Calculated properties

We ran r²SCAN on trigonal cerium aluminum silicide (Ce₃Al₄Si₆) (P3̄m1) and found that its formation energy relative to the convex hull is 0.0 meV per atom, its atomisation energy per atom is 4.67 eV per atom, its DOS at EF is 0.43 per eV per atom, its Sommerfeld parameter γ from the bare DOS at EF is 13.1 mJ/(mol K²) and its volumetric mass density is 4.24 g/cm³.

We ran r²SCAN on monoclinic GeLi₂S₄Zn (Pc) and found that its Cv(50 K) is 37.6 J/(mol K), its Cv(100 K) is 86.4 J/(mol K), its Cv(200 K) is 148.8 J/(mol K), its Cv(298 K) is 172.8 J/(mol K), its Cv(600 K) is 192.0 J/(mol K) and its Cv(1000 K) is 196.8 J/(mol K).

When tetragonal Hf-Pd-In compound HfPd₂In (P4/mmm) (biaxially strained by -0.8% in the (001) plane) is calculated with PBEsol+DMFT, the Sommerfeld coefficient γ is 4.984 mJ/(mol K²).

When FeAsSe (P21/c) is calculated with r²SCAN, the 50 K vibrational entropy is 3.0 J/(mol K), the 100 K vibrational entropy is 17.4 J/(mol K), the 200 K vibrational entropy is 50.7 J/(mol K), the 298 K vibrational entropy is 76.2 J/(mol K), the 600 K vibrational entropy is 125.7 J/(mol K) and the 1000 K vibrational entropy is 163.2 J/(mol K).

In experiments on BaTiO3 (P4mm), the heat capacity is 102.5 J/(mol K) (298 K). When BaTiO3 (C2/c) is calculated with r²SCAN, the Cv(50 K) is 22.0 J/(mol K), the Cv(100 K) is 48.0 J/(mol K), the Cv(200 K) is 81.5 J/(mol K), the Cv(298 K) is 99.0 J/(mol K), the Cv(600 K) is 116.5 J/(mol K) and the Cv(1000 K) is 121.5 J/(mol K).

When hexagonal Sr-Au compound SrAu₅ (P6/mmm) is calculated with r²SCAN, the Cv(50 K) is 93.6 J/(mol K), the Cv(100 K) is 130.2 J/(mol K), the Cv(200 K) is 144.0 J/(mol K), the Cv(298 K) is 147.0 J/(mol K), the Cv(600 K) is 148.8 J/(mol K) and the Cv(1000 K) is 149.4 J/(mol K).

We ran r²SCAN on Ag3Zn7Ga2 (P2/m) and found that its formation energy relative to the convex hull is 97 meV per atom, its atomisation energy per atom is 1.99 eV per atom, its DOS at EF is 0.24 per eV per atom, its Sommerfeld parameter γ from the bare DOS at EF is 6.7 mJ/(mol K²) and its volumetric mass density is 7.95 g/cm³.

We ran r²SCAN, harmonic on monoclinic GePRu₂ (P2₁/m) and found that its upper bound over lower bound of the lowest forbidden phonon frequency range (DFT-r2SCAN, 1 if there is none) is 1, its phonon zero-point energy computed with the r2SCAN functional is 42.3 meV per atom and its vibrational entropy S_vib at 298 K (r2SCAN) is 104.0 J/(mol K).

When orthorhombic Ti-W compound Ti₃W (Immm) is calculated with PBEsol+DMFT, the Sommerfeld coefficient γ is 14.280 mJ/(mol K²).

We ran r²SCAN on monoclinic barium aluminum nitride (Ba₃Al₂N₄) (C2/c) and found that its Cv(50 K) is 49.5 J/(mol K), its Cv(100 K) is 90.0 J/(mol K), its Cv(200 K) is 148.5 J/(mol K), its Cv(298 K) is 180.0 J/(mol K), its Cv(600 K) is 210.6 J/(mol K) and its Cv(1000 K) is 219.6 J/(mol K).

We ran r²SCAN on orthorhombic zirconium copper carbide (Zr₂CuC) (Cmcm) and found that its formation energy relative to the convex hull is 46 meV per atom, its atomisation energy per atom is 6.30 eV per atom, its DOS at EF is 0.60 per eV per atom, its Sommerfeld parameter γ from the bare DOS at EF is 5.68 mJ/(mol K²) and its volumetric mass density is 6.88 g/cm³.

When Fe₈₆B₁₄ glass is calculated with r²SCAN (remark: a learned potential made the glass), the phonon entropy at 300 K is 3.18 k_B per atom and the ZPVE is 44.9 meV per atom.

We ran PBEsol+DMFT on orthorhombic ruthenium tungsten oxide (RuWO₅) (Amm2) (biaxially strained by +0.75% in the (100) plane) and found that its Sommerfeld coefficient γ is 5.845 mJ/(mol K²).

As measured, FeAs2 (Pnnm) at ambient pressure has a standard entropy of 80.1 J/(mol K) (298.15 K, evaluated compilation). As measured, FeAs2 (löllingite, Pnnm) at ambient pressure has a heat capacity of 74.4 J/(mol K) (natural mineral). When löllingite (iron diarsenide) (FeAs2) (at p = 2 GPa) is calculated with GGA-PBEsol, the min. optical phonon freq. at Γ (imag. as negative) is 129.7 cm^-1, the mean coefficient of linear thermal expansion at T = 300 K is 7.144 ppm/K, the Grüneisen parameter at 300 K is 1.406, the heat capacity Cp at 300 K is 67.62 J/(mol K) and the entropy at 298.15 K is 74.91 J/(mol K).

We ran PBEsol+DMFT on monoclinic Ta-Nb compound TaNb₅ (C2/m) and found that its Sommerfeld coefficient γ is 22.992 mJ/(mol K²).

When tetragonal lanthanum nickel gallium phosphide (LaNi₂GaP) (P4/nmm) is calculated with r²SCAN, the formation energy relative to the convex hull is 41 meV per atom, the atomisation energy per atom is 4.78 eV per atom, the DOS at EF is 0.57 per eV per atom, the Sommerfeld parameter γ from the bare DOS at EF is 6.70 mJ/(mol K²) and the volumetric mass density is 7.35 g/cm³.

We ran r²SCAN on rhombohedral Y-Rh-Ir compound YRh₂Ir (R3̄m) and found that its formation energy relative to the convex hull is 54 meV per atom, its atomisation energy per atom is 6.11 eV per atom, its DOS at EF is 0.91 per eV per atom, its Sommerfeld parameter γ from the bare DOS at EF is 8.60 mJ/(mol K²), its volumetric mass density is 11.71 g/cm³ and its ΔEf with SOC is -0.588 eV per atom.

We ran r²SCAN+rVV10 on RbCuCl3 (P63/mmc) and found that its formation energy relative to the convex hull is 45 meV per atom, its atomisation energy per atom is 3.19 eV per atom, its DOS at EF is 0.54 per eV per atom, its Sommerfeld parameter γ from the bare DOS at EF is 6.40 mJ/(mol K²) and its volumetric mass density is 3.58 g/cm³.

We ran PBEsol+DMFT on orthorhombic Co-Pt-Cu compound Co₂PtCu₂(110) surface (Immm) (4.2 Å slab) and found that its Sommerfeld coefficient γ is 146.30 mJ/(mol K²).

We ran PBEsol+DMFT on the (001) surface of Pd4Ni (I4/mmm) (9.3 Å film) and found that its Sommerfeld coefficient γ is 36.885 mJ/(mol K²).

When tetragonal Ir-Co-Rh compound Ir₃Co₄Rh (P4mm) is calculated with PBEsol+DMFT, the Sommerfeld coefficient γ is 86.56 mJ/(mol K²).

When hexagonal La-Au-Zn compound LaAuZn (P6₃/mmc) is calculated with r²SCAN, the formation energy relative to the convex hull is 0.0 meV per atom, the atomisation energy per atom is 3.67 eV per atom, the DOS at EF is 0.63 per eV per atom, the Sommerfeld parameter γ from the bare DOS at EF is 4.44 mJ/(mol K²), the volumetric mass density is 9.55 g/cm³ and the ΔEf with SOC is -0.750 eV per atom.

When tetragonal strontium copper oxide (SrCuO₂) (P4/mmm) (cell parameters taken from SrAgO₂) is calculated with PBEsol+DMFT, the Sommerfeld coefficient γ is 1.964 mJ/(mol K²).

We ran r²SCAN on tetragonal Zr-Rh-Zn-In compound Zr₂RhZn₂In₆ (P4/mmm) and found that its formation energy relative to the convex hull is 13 meV per atom, its atomisation energy per atom is 3.48 eV per atom, its DOS at EF is 0.31 per eV per atom, its Sommerfeld parameter γ from the bare DOS at EF is 7.9 mJ/(mol K²) and its volumetric mass density is 8.22 g/cm³.